Calculated properties

r2SCAN run on BaZnIn2Sn (space group Imm2) finished: interband contribution to ε2 at 3 eV = 17, interband contribution to ε2 at 5 eV = 4.3
HSE06 run on Hf2FeIn (space group P4/mmm), (110) surface, 4.3 Å film (remark: doubtful: it includes the strain energy of another functional's geometry) finished: surface energy per unit area = 1.6 J/m²
mTASK run on Zr2RuN3 (zirconium ruthenium nitride) (space group P-3m1) finished: DOS near EF (about ±0.2 eV) = 0.328 states/eV per atom
r2SCAN run on WNi2Zn intermetallic (space group P4/mmm) finished: colour parameter L* = 80, CIE 1976 a* coordinate = 2, CIELAB b* (+ yellow, − blue) = 7, metric chroma C*ab = 8
HSE03 run on GaBPAs (space group Pmm2) finished: calculated Eg = 0.7 eV
HSE06 run on MgInTiCl6 (magnesium indium titanium chloride) (space group Cc) finished: calculated min. direct gap = 2.57 eV
r2SCAN with HSE06 band edges run on Gd2S3-type Y2O3 (space group Pnma), Mn on Y's site, site 4c at 0.26 0.25 0.95 (remark: further charges may be stable) finished: photoluminescence linewidth at 300 K for recombination of a valence-band hole with the defect in charge state -1 = 0.64 eV
r2SCAN and HSE06 run on Sr2ZnRhO6 (space group P21/c) finished: centre of the most intense infrared absorption band = 573 1/cm, absolute infrared intensity of the most intense band = 2037 km/mol, infrared intensity sum = 13364 km/mol, highest polar longitudinal optical phonon frequency = 707 1/cm
r2SCAN run on BaGe2O2N2 (space group Pbcn) finished: pressure derivative of the band gap = 19.2 meV/GPa, calculated band gap volume deformation potential = -1.65 eV, calculated hydrostatic deformation potential of the lowest direct gap (dE/d ln V) = -1.90 eV, inverse volume compressibility = 86.1 GPa
r2SCAN+rVV10 run on C13H11N (space group Pc) finished: effective electron mass along a* = 2.0 m_0, me* along c = 5.3 m_0, electron effective mass along the b axis = 40 m_0
HLE17 run on ordered In0.25Ga0.75N (space group R3m), +1.5% shear, axes [1-100] and [11-20] finished: calculated minimum direct band gap = 1.007 eV [experiment: In0.25Ga0.75N (alloy, wurtzite, P63mc): band gap 2.71 eV (film, spectroscopic ellipsometry)]
r2SCAN run on La2CuAu intermetallic (space group P2_1/m) finished: atomic volume = 27 Å3/atom